First-principles data

Q: What does r2SCAN+U give for BaFeSi2O6 (I4/m)?
A: The density ρ is 4.01 g/cm^3 and the ΔE vs. competing phases is 3 meV/atom.

Task: estimate the HSE06 result for orthorhombic ClORh (Pmmn, #59).
Answer: calculated energy gap 1.73 eV

Task: estimate the PBE+D3(BJ) result for tetragonal zinc(II) chloride (I-42d, #122).
Answer: density ρ 3.080 g/cm^3, mean NN distance 2.287 Å, unit cell dimension a 5.330 Å, lattice constant c 10.34 Å and minimum nearest-neighbour distance for Zn 2.287 Å
As measured, it has a density of 2.91 g/cm³ (α) and a = 5.398, c = 10.33 Å (powder, X-ray diffraction).

Q: What does r2SCAN give for tetragonal Al3Au2Hf3Pd (I-4m2, #119)?
A: The density ρ is 10.22 g/cm^3, the cohesive energy is 5.10 eV/atom and the Fermi-level density of states is 0.81 per eV per atom.

Task: estimate the PBE result for γ-ZrH (P42/mmc).
Answer: average DOS within approximately ±0.2 eV of the Fermi level 0.541 states/eV per atom, mean Fermi speed 3.117 10⁵ m/s, intraband plasma frequency ω_p (isotropic average) 3.991 eV, ħω_p,ab 3.287 eV, Drude plasma energy ħω_p along the c axis 5.117 eV and ⟨ρλ⟩ (orientational average) 12.86 10⁻¹⁶ Ω m²

Q: What does PBE give for rock salt magnesium monosulfide (Fm-3m, #225) (under uniaxial strain of +1.5% in the [110] direction)?
A: The E_strain is 1.536 meV/atom and the axial stress under uniaxial loading (tensile positive) is 1.845 GPa.

Task: estimate the r2SCAN result for triclinic AlCsGe3O8 (P-1, #2).
Answer: magnetic moment per atom 0.00 μB per atom

Q: What does r2SCAN give for cristobalite-like boron orthophosphate (+1.5% biaxial (001) strain at constant perpendicular cell length)?
A: The E_strain is 0.963 meV/atom and the average in-plane stress (tensile positive) is 1.687 GPa.

Task: estimate the r2SCAN result for orthorhombic Na2Sb2SrZn (Pmc21, #26).
Answer: enthalpy of formation -0.73 eV/atom

Task: estimate the PBEsol result for the (010) facet of monoclinic GeO6Te2 (P21/c, #14) (6.9 Å thin film).
Answer: calculated energy gap 2.60 eV

Task: estimate the HSE06 result for wurtzite copper monoiodide.
Answer: mean atomic volume 28.3 Å³ per atom
Experimentally, CuI (P63mc) has a volume of 28.51 Å³/atom (diffraction).

Q: What does r2SCAN+rVV10 give for hexagonal As2Ba2Sr2Te (P63/mmc, #194)?
A: The enthalpy of formation is -1.53 eV/atom.

Task: estimate the r2SCAN result for hexagonal F18Hf4K8Te3 (P63/m, #176).
Answer: density ρ 4.81 g/cm^3, ΔE vs. competing phases 61 meV/atom and cohesive energy 4.86 eV/atom

Task: estimate the LDA result for tetragonal AlInSb2 (P-4m2, #115).
Answer: CBM effective mass 0.04 m_e

Q: What does LDA give for MgZn2-type Au2K?
A: The density ρ is 11.33 g/cm^3 and the Fermi-level density of states is 0.24 per eV per atom.

Task: estimate the r2SCAN result for B2 RuZr (Pm-3m, #221) (at 8 gigapascals).
Answer: electron-phonon coupling strength λ 0.162 and 300 K electron mean free path 35.65 nm

Task: estimate the PBE+D3(BJ) result for an isolated sheet of tetragonal CGe2O2 (I-4m2, #119) (layer count 5).
Answer: cleaving energy 0.39 J/m²

Q: What does PBEsol give for the (11-20) surface of Ga3As2Sb (P3m1) (8.2 Å film)?
A: The surface ionisation energy is 4.82 eV.

Q: What does r2SCAN give for cubic MoTi2Zn (Fm-3m, #225)?
A: The density ρ is 6.89 g/cm^3, the cohesive energy is 4.29 eV/atom and the Fermi-level density of states is 1.01 per eV per atom.

Task: estimate the HSE06 result for rhombohedral BiCl6CuLi2 (R3, #146).
Answer: calculated smallest valence-to-conduction band separation at the same k-point 3.62 eV

Task: estimate the r2SCAN result for orthorhombic F6Na2U (Immm, #71).
Answer: density ρ 5.31 g/cm^3, ΔE vs. competing phases 9 meV/atom and cohesive energy 5.05 eV/atom
Measurements on it find a density of 5.06 g/cm³ (γ, orthorhombic, X-ray diffraction).

Q: What does HSE06 give for hexagonal thallium(I) tellurite (P63, #173)?
A: The magnetic moment per atom is 0.00 μB per atom.

Task: estimate the PBE result for rock-salt TaC (Fm-3m) (+1% biaxial strain in the (001) plane).
Answer: softest optical mode frequency at q = 0 (negative if unstable) 505.5 1/cm

Task: estimate the r2SCAN result for calcite-type indium(III) borate.
Answer: density ρ 5.49 g/cm^3, ΔE vs. competing phases -90 meV/atom and cohesive energy 5.71 eV/atom